Computed values

| formula | symmetry | system | theory | result | measured |
|---|---|---|---|---|---|
| hexagonal Ti6Sn5 | - | double counting: fixed, kelvin: 600 | PBEsol+DMFT at 600 K with a fixed double counting, paramagnetic | paramagnet's gap by DMFT 0.0 eV; mass enhancement by DMFT 1.3; electronic heat capacity coefficient γ by DMFT, per formula unit 38.1 mJ/(mol K²); paramagnet's largest lasting local moment along one axis by DMFT 0.3 μB; largest instantaneous local moment along one axis by DMFT 1.70 μB | Ti6Sn5 (P63/mmc): band gap = 0 eV (a metal, no gap), Sommerfeld coefficient = 40 mJ/(mol K²) (at a low temperature, from the heat capacity) |
| cubic SRO | - | j: 0.3, double counting: following, kelvin: 600 | PBEsol+DMFT at 600 K with J = 0.3 eV, paramagnetic | paramagnet's gap by DMFT 0.0 eV; mass enhancement by DMFT 1.6; electronic heat capacity coefficient γ by DMFT, per formula unit 26.7 mJ/(mol K²); paramagnet's largest lasting local moment along one axis by DMFT 0.6 μB; largest instantaneous local moment along one axis by DMFT 1.58 μB | SrRuO3 (Pnma): Sommerfeld coefficient = 33 mJ/(mol K²); SrRuO3 (phase not stated): band gap = 0 eV (metallic, no gap) |
| CaVO3 | Imma | u: 9.0, j: 0.96, double counting: following, kelvin: 600 | PBEsol+DMFT at 600 K with U = 9 eV and J = 0.96 eV, paramagnetic | paramagnet's gap by DMFT 0.0 eV; mass enhancement by DMFT 2.0; electronic heat capacity coefficient γ by DMFT, per formula unit 10.5 mJ/(mol K²); paramagnet's largest lasting local moment along one axis by DMFT 0.6 μB; largest instantaneous local moment along one axis by DMFT 1.64 μB | CaVO3 (Pnma): Sommerfeld coefficient = 9.25 mJ/(mol K²) (below 20 K, by heat-pulse calorimetry, on a polycrystal) |
| nickel subsulfide (Ni3S2) | Cmcm | - | PBEsol+DMFT at 600 K with a fixed double counting, paramagnetic | paramagnet's gap by DMFT 0.0 eV; mass enhancement by DMFT 1.7; electronic heat capacity coefficient γ by DMFT, per formula unit 13.8 mJ/(mol K²); largest instantaneous local moment along one axis by DMFT 1.05 μB; paramagnet's largest lasting local moment along one axis by DMFT 0.2 μB | Ni3S2 (R32): band gap = 0 eV (a metal, no gap), Sommerfeld coefficient = 8.1 mJ/(mol K²) (at low temperatures, by heat-pulse calorimetry) |
| pyrite cobalt disulfide | - | j: 0.4, double counting: fixed, kelvin: 600 | PBEsol+DMFT at 600 K with J = 0.4 eV and a fixed double counting, paramagnetic | paramagnet's gap by DMFT 0.0 eV; mass enhancement by DMFT 1.9; electronic heat capacity coefficient γ by DMFT, per formula unit 13.1 mJ/(mol K²); paramagnet's largest lasting local moment along one axis by DMFT 0.5 μB; largest instantaneous local moment along one axis by DMFT 1.37 μB | CoS2 (Pa-3): band gap = 0 eV (a metal, no gap), Sommerfeld coefficient = 21 mJ/(mol K²) (from the heat capacity, on a single crystal) |
| FeSi-type manganese monosilicide | - | double counting: fixed, kelvin: 300 | PBEsol+DMFT at 300 K with a fixed double counting, paramagnetic | paramagnet's gap by DMFT 0.0 eV; mass enhancement by DMFT 2.3; electronic heat capacity coefficient γ by DMFT, per formula unit 14.9 mJ/(mol K²); paramagnet's largest lasting local moment along one axis by DMFT 0.6 μB; largest instantaneous local moment along one axis by DMFT 2.03 μB | band gap = 0 eV (a metal, no gap), Sommerfeld coefficient = 36 mJ/(mol K²) (from C/T extrapolated to 0 K) |
| orthorhombic CoSe2 | Pnnm | double counting: fixed, kelvin: 600 | PBEsol+DMFT at 600 K with a fixed double counting, paramagnetic | paramagnet's gap by DMFT 0.0 eV; mass enhancement by DMFT 2.3; electronic heat capacity coefficient γ by DMFT, per formula unit 15.4 mJ/(mol K²); paramagnet's largest lasting local moment along one axis by DMFT 0.7 μB; largest instantaneous local moment along one axis by DMFT 1.50 μB | CoSe2 (phase not stated): band gap = 0 eV (a metal, no gap); CoSe2 (pyrite, Pa-3): Sommerfeld coefficient = 18 mJ/(mol K²) (single crystal) |
| MnGa4 | Im-3m | double counting: fixed, kelvin: 600 | PBEsol+DMFT at 600 K with a fixed double counting, paramagnetic | paramagnet's gap by DMFT 0.0 eV; mass enhancement by DMFT 1.7; electronic heat capacity coefficient γ by DMFT, per formula unit 19.5 mJ/(mol K²); paramagnet's largest lasting local moment along one axis by DMFT 0.7 μB; largest instantaneous local moment along one axis by DMFT 2.02 μB | MnGa4 (Im-3m): band gap = 0 eV (a metal, no gap), Sommerfeld coefficient = 9.15 mJ/(mol K²) (at low temperatures, by relaxation calorimetry, on several crystals glued together) |
| LaNiO3 | R-3c | j: 0.5, double counting: following, kelvin: 600 | PBEsol+DMFT at 600 K with J = 0.5 eV, paramagnetic | paramagnet's gap by DMFT 0.0 eV; mass enhancement by DMFT 2.0; electronic heat capacity coefficient γ by DMFT, per formula unit 8.3 mJ/(mol K²); paramagnet's largest lasting local moment along one axis by DMFT 0.4 μB; largest instantaneous local moment along one axis by DMFT 1.26 μB | LaNiO3 (R-3c): band gap = 0 eV (a metal, no gap), Sommerfeld coefficient = 11.7 mJ/(mol K²) (on a single crystal) |
| LiV2O4 | Fd-3m | u: 3.5, double counting: following, kelvin: 600 | PBEsol+DMFT at 600 K with U = 3.5 eV, paramagnetic | paramagnet's gap by DMFT 0.0 eV; mass enhancement by DMFT 2.7; electronic heat capacity coefficient γ by DMFT, per formula unit 105.6 mJ/(mol K²); paramagnet's largest lasting local moment along one axis by DMFT 1.1 μB; largest instantaneous local moment along one axis by DMFT 1.77 μB | LiV2O4 (Fd-3m): Sommerfeld coefficient = 427 mJ/(mol K²) (extrapolated to 0 K, by heat-pulse calorimetry, on a polycrystal) |
| ThCr2Si2-type KNi2Se2 | I4/mmm | double counting: fixed, kelvin: 600 | PBEsol+DMFT at 600 K with a fixed double counting, paramagnetic | paramagnet's gap by DMFT 0.0 eV; mass enhancement by DMFT 1.9; electronic heat capacity coefficient γ by DMFT, per formula unit 27.2 mJ/(mol K²); paramagnet's largest lasting local moment along one axis by DMFT 0.3 μB; largest instantaneous local moment along one axis by DMFT 1.07 μB | KNi2Se2 (I4/mmm): band gap = 0 eV (metallic, no gap), Sommerfeld coefficient = 44 mJ/(mol K²) (with a mass enhanced only at low temperatures, from 2 to 10 K, by heat capacity, on a powder) |
| filled skutterudite LaFe4As12 | Im-3 | - | PBEsol+DMFT at 600 K with a fixed double counting, paramagnetic | paramagnet's gap by DMFT 0.0 eV; mass enhancement by DMFT 1.3; electronic heat capacity coefficient γ by DMFT, per formula unit 45.4 mJ/(mol K²); largest instantaneous local moment along one axis by DMFT 1.65 μB; paramagnet's largest lasting local moment along one axis by DMFT 0.3 μB | band gap = 0 eV (a metal, no gap), Sommerfeld coefficient = 134 mJ/(mol K²) (from fit above the magnetic ordering temperature, specific heat) |
| filled skutterudite BaFe4Sb12 | - | - | PBEsol+DMFT at 600 K with a fixed double counting, paramagnetic | paramagnet's gap by DMFT 0.0 eV; mass enhancement by DMFT 1.6; electronic heat capacity coefficient γ by DMFT, per formula unit 109.4 mJ/(mol K²); instantaneous local moment by DMFT 1.77 μB; lasting local moment by DMFT 0.7 μB | band gap = 0 eV (a metal, no gap), Sommerfeld coefficient = 104 mJ/(mol K²) (filled skutterudite, C/T extrapolated to 0 K) |
| C15 LuCo2 | - | - | PBEsol+DMFT at 600 K with a fixed double counting, paramagnetic | paramagnet's gap by DMFT 0.0 eV; mass enhancement by DMFT 1.7; electronic heat capacity coefficient γ by DMFT, per formula unit 13.1 mJ/(mol K²); largest instantaneous local moment along one axis by DMFT 1.51 μB; paramagnet's largest lasting local moment along one axis by DMFT 0.4 μB | band gap = 0 eV (a metal, no gap), Sommerfeld coefficient = 26.55 mJ/(mol K²) (zero field, at 0 K, low-temperature heat capacity) |
| cubic SrVO3 | Pm-3m | double counting: following, kelvin: 600 | PBEsol+DMFT at 600 K, paramagnetic | paramagnet's gap by DMFT 0.0 eV; mass enhancement by DMFT 1.7; electronic heat capacity coefficient γ by DMFT, per formula unit 7.8 mJ/(mol K²); paramagnet's largest lasting local moment along one axis by DMFT 0.4 μB; largest instantaneous local moment along one axis by DMFT 1.58 μB | SrVO3 (Pm-3m): Sommerfeld coefficient = 8.2 mJ/(mol K²) (from about 0.5 to 20 K, by heat-pulse calorimetry, on a polycrystal) |